DFT results

## BiSbSe3 [Pnma, No. 62], 121Sb Mössbauer spectrum
r²SCAN+rVV10 results
Sb Mössbauer shift δ (w.r.t. InSb): -6.42 mm/s
Sb quadrupole interaction eQV_zz: 5.97 mm/s
main component Vzz of the EFG tensor at Sb: -13.6 ×10²¹ V/m²
asymmetry parameter of the electric field gradient at Sb: 0.13

## amorphous Si61Al15Mg13Ca11 oxynitride with 45% N
r²SCAN+rVV10 results
remark: a learned potential made the glass
Cahill-Pohl minimum thermal conductivity at room temperature: 1.3 W/m·K
high-temperature k_min from the Cahill model: 1.7 W/m·K
longitudinal sound speed cL: 7.65 km/s
transverse acoustic velocity: 4.37 km/s

## NiW [Pm-3m, No. 221], with the lattice vectors of NiMn
LDA (VWN) results
density of states within about 0.2 eV of the Fermi energy: 1.213 states/eV per atom
Fermi velocity averaged over the Fermi surface: 3.807 10⁵ m/s
max. atomic spin moment ms: 0.000 μ_B

## CuBO2 [I-42d, No. 122], hole transport
HSE06 + spin-orbit coupling results
remark: The holes are so heavy that they may hop rather than move in bands, which the calculation assumes
peak relaxation-time-normalized power factor at room temperature: 20 ×10¹⁰ W/(m K² s)
peak relaxation-time-normalized power factor at 600 K: 21 ×10¹⁰ W/(m K² s)
peak relaxation-time-normalized power factor at 900 K: 17 ×10¹⁰ W/(m K² s)

## SrBi2ZrO6 [R3]
r²SCAN results
remark: elastically unstable
C15: -19.1 GPa

## TaVB3 [Cmcm, No. 63], (111) surface plane
r²SCAN results
E_surf: 2.79 J m⁻²

## Ge2SSe3 [Cm], -1.2% biaxial strain in the (001) plane
r²SCANh results
computed min. direct gap: 2.104 eV

## URu2Al10 [Cmcm, No. 63]
r²SCAN results
C11: 246 GPa
C12: 54.4 GPa
C13: 65.3 GPa
C22: 267 GPa
C23: 59.9 GPa
C33: 238 GPa

## AgSn2Te3 [Immm, No. 71]
r²SCAN+rVV10 results
enthalpy of formation: -0.22 eV/atom

## MoTeS/W0.25Mo0.75S2 heterobilayer
HSE06 with r²SCAN's spin-orbit shift results
computed band gap Eg of the bottom layer: 2.06 eV
computed band gap Eg of the top layer: 1.49 eV

## Sr3Ag2Mg2P4 [P-3m1, No. 164]
optB88-vdW results
remark: doubtful: it includes the strain energy of another functional's geometry
enthalpy of formation: -0.95 eV/atom

## Ir3Ga2Al [P4/mmm, No. 123], (110) surface plane, thickness t = 8.5 Å
PBEsol results
E_surf: 1.65 J m⁻²

## Hf2Ga2Al [Fdd2, No. 43], (100) surface plane, thickness t = 4.7 Å
HSE06 results
computed band gap Eg: 0.00 eV

## BiCoIrO6 [P42nm, No. 102]
r²SCAN+U results
Ir 5d orbital occupancy per atom: 6.3
iridium 5d band centre (filled states only, valence band top at zero): -4.28 eV
O 2p orbital occupancy per atom: 4.9
oxygen 2p band centre (filled states only, valence band top at zero): -3.61 eV

## W4Ni [I4/m, No. 87]
PBEsol+DMFT results
highest long-lived on-site d-electron moment in the paramagnetic (PM) phase: 0.098 μ_B
max. d-shell μ_inst: 1.079 μ_B
ratio of the quasiparticle effective mass to the band mass: 1.104

## PtAg7 [Fm-3m, No. 225]
r²SCAN results
median phonon energy weighted by contribution to the resistivity at 77 K: 12 meV

## amorphous Hf-Ta-Si-O (cation ratio Hf:Ta:Si = 36:33:31)
r²SCAN+rVV10 results
remark: a learned potential made the glass
mass per unit volume: 6.420 g cm⁻³
modulus of elasticity in tension: 91.815 GPa
average number of nearest neighbors per cation: 5.299
mean bond distance: 1.933 angstrom
formation energy per atom: -3.217 eV/atom

## CaPd2Al2 [I4/mmm, No. 139]
r²SCAN results
DOS at the Fermi level: 0.48 per eV per atom

## Pd4CuAg [P4/mmm, No. 123]
r²SCAN results
main component Vzz of the EFG tensor at Cu: -0.54 ×10²¹ V/m²
asymmetry parameter of the electric field gradient at Cu: 0.00
abs(CQ) for Cu: 2.85 MHz
highest ν_NQR(Cu): 1.43 MHz
main component Vzz of the EFG tensor at Ag: -1.55 ×10²¹ V/m²
asymmetry parameter of the electric field gradient at Ag: 0.00

## La2CoIr3As4 [P-4m2]
r²SCAN results
abs(CQ) for Co: 33.9 MHz
highest ν_NQR(Co): 7.27 MHz

## Cs2Cu2Si8O19 [P21/m, No. 11]
r²SCAN+U results
minimum Si–O interatomic distance: 1.58 angstrom
minimum Cu–O interatomic distance: 1.90 angstrom
minimum Cs–O interatomic distance: 3.12 angstrom

## dicalcium stannide [Pnma, No. 62], C-on-Sn substitution (CSn), defect formation energy minimized over growth conditions
r²SCAN with HSE06 band edges results
E_form (EF at midgap): 2.02 eV

## fcc elemental ruthenium, +0.5% equibiaxial strain in (111)
LDA results
volume: 13.3 Å3/atom
experiment: unstrained Ru (P63/mmc): volume = 13.55 Å³/atom (diffraction)

## Cu2PtO5 [C2/c, No. 15], (001) surface plane, terminated by half a layer of O over half a layer of Pt, half a layer of O and O
r²SCAN results
average surface stress (fxx + fyy)/2 (positive in tension): 0.2 N/m

## C18H12N2O4 [P-1, No. 2]
r²SCAN + spin-orbit coupling results
valence-band spin splitting Δv: 0.00 meV
valence-band spin-splitting coefficient α: 0.00 eV Å
magnitude of the conduction-band spin splitting: 0.00 meV
conduction-band spin-splitting constant α: 0.00 eV Å

## Mn3FeGa4 [P4/mmm]
r²SCAN results
crystal density: 7.52 g cm⁻³
formation energy with respect to competing phases: 21 meV/atom
cohesive energy Ec: 3.40 eV/atom
electronic density of states at the Fermi level N(EF): 0.42 per eV per atom

## RbCr(C2O4)2·2H2O [C2/m, No. 12]
r²SCAN+U results
on-site magnetic moment m_Cr: 2.44 μ_B

## Cd2GeTe4 [I-4, No. 82]
HSE06+D3 results
net magnetization: 0.00 μB per atom

## CsLaSn2Br8 [P-1]
r²SCAN+rVV10 results
volume: 37.6 Å3/atom

## 2H-stannic sulfide [P-3m1, No. 164], -1.6% equibiaxial strain in (10-10)
CHGNet 0.3.0+D3(BJ) (machine-learned potential) results
strain energy: 2.006 meV/atom
average in-plane normal stress (+ tensile, − compressive): -1.005 GPa

## MoBr3Cl [C2/m, No. 12]
r²SCAN results
⟨μ_spin(Mo)⟩ including induced moments: 2 μ_B

## C7H8AgN3O4 [P-1, No. 2]
r²SCAN+rVV10 results
main component Vzz of the EFG tensor at Ag: -19.3 ×10²¹ V/m²
asymmetry parameter of the electric field gradient at Ag: 0.43